CuBe2BS4 (No. 31) by DFT (r2SCAN) => volume 14 Å³ per atom
rock salt yttrium monosulfide, +1% uniaxial strain along [110] by DFT (PBE) => mean density of states in a window of roughly ±0.2 eV centred on EF 0.463 states/eV per atom, average Fermi velocity 8.552 10⁵ m/s, orientationally averaged unscreened plasma frequency 6.709 eV, direction-averaged resistivity scaling figure of merit (ρ0λ) 10.09 10⁻¹⁶ Ω m², strain-induced change in total energy 0.365 meV/atom, uniaxial stress (tension positive) 0.655 GPa
KAuF4 (I4/mcm), no spin by DFT (r2SCAN) => volume 17 Å³ per atom; vs measured: KAuF4 (I4/mcm): volume = 17.01 Å³/atom (diffraction)
vanadium dioxide (VO2) (No. 31) by DFT (PBE) => volume 9 Å³ per atom; vs measured: VO2 (P21/c): volume = 9.84 Å³/atom (diffraction)
PdNiSn2 (No. 164) by DFT (r2SCAN) => frequency of the lowest Γ-point optical mode (negative values denote imaginary frequencies) 131.7 cm⁻¹
SmCd2 (No. 191) by DFT (r2SCAN) (remark: 4f levels left out) => calculated energy gap 0.0 eV
Li3OCl (Pm-3m) by hybrid DFT (HSE06) => calculated minimum direct band gap 6.43 eV, ρ_calc 2.11 g/cc, energy relative to the most stable decomposition products 29 meV/atom
cubic K2SnBr6 (Fm-3m) by r2SCAN+rVV10 => ρ_calc 3.89 g/cc, energy relative to the most stable decomposition products 16 meV/atom, cohesive energy per atom 2.92 eV atom⁻¹; vs measured: K2SnBr6 (phase not stated): density = 3.78 g/cm³
LiTiP2S6 (No. 5), double counting: following, kelvin: 600 by PBEsol+DMFT at 600 K, paramagnetic => largest long-lived local moment along one axis in paramagnetic DMFT 1.0 μ_B, largest equal-time local moment ⟨m_z²⟩^(1/2) from dynamical mean-field theory (DMFT) 1.50 μ_B
CaRh6As4 (No. 187) by DFT (PBE) => ρ_calc 9.11 g/cc, energy relative to the most stable decomposition products -44 meV/atom, cohesive energy per atom 5.02 eV atom⁻¹, D(EF) 0.51 per eV per atom
Si: the Si(001) surface with 1 B, 1 Cl and 4 H added, structure 7bedd4 by PBEsol => energy difference ΔE with respect to the starting configuration -0.34 eV
ordered Zr0.75Hf0.25 (No. 221) by DFT (PBE) => calculated energy gap 0.0 eV
Li2ReRuP2 (P-4m2) by DFT (r2SCAN) => ρ_calc 6.58 g/cc, energy relative to the most stable decomposition products 136 meV/atom, cohesive energy per atom 4.49 eV atom⁻¹, D(EF) 0.51 per eV per atom
Na3Fe2N4 (No. 2) by PBEsol+DMFT at 600 K, paramagnetic => DMFT mass enhancement 1/Z 1.7, Sommerfeld constant per formula unit calculated within DMFT 25.7 mJ/(mol K²), largest equal-time local moment ⟨m_z²⟩^(1/2) from dynamical mean-field theory (DMFT) 2.08 μ_B, largest long-lived local moment along one axis in paramagnetic DMFT 0.9 μ_B, DMFT spectral gap in the paramagnetic state 0.0 eV
LuTaO4 (P-4m2) by HSEsol => calculated smallest direct gap 4.168 eV
BiMnS2Cl (No. 62) by DFT (r2SCAN) => largest atom-resolved magnetic moment 4.34 μ_B, saturation magnetization 0.00 T, energy of the lowest non-ferromagnetic order relative to the ferromagnetic state -27 meV per magnetic atom
rhodium germanide (RhGe) (No. 62), (001) facet, 6.5 Å film by rev-vdW-DF2 (remark: doubtful) => mean density of states in a window of roughly ±0.2 eV centred on EF 0.291 states/eV per atom
Li2BeH4 (P21/c) by DFT (r2SCAN) => enthalpy of formation -0.3 eV atom⁻¹
nickel niobate (NiNb2O6) (No. 136) by PBEsol+DMFT at 600 K => magnetic-ion contribution to the states at the poorer edge of that gap 1 %
Rb3V(O2)4 (No. 121) by r2SCAN+U => ρ_calc 3.79 g/cc
uranyl metaborate (UB2O6) (No. 15) by HSE06+D3 => magnetization M 0.0 μB/atom
CoF3 (Ibam) by r2SCANh => calculated energy gap 2.9 eV
GeH3Br (No. 36) by rev-vdW-DF2 => enthalpy of formation -0.1 eV atom⁻¹
LuZn2Ga2 (No. 139), no spin by DFT (r2SCAN) => calculated energy gap 0.0 eV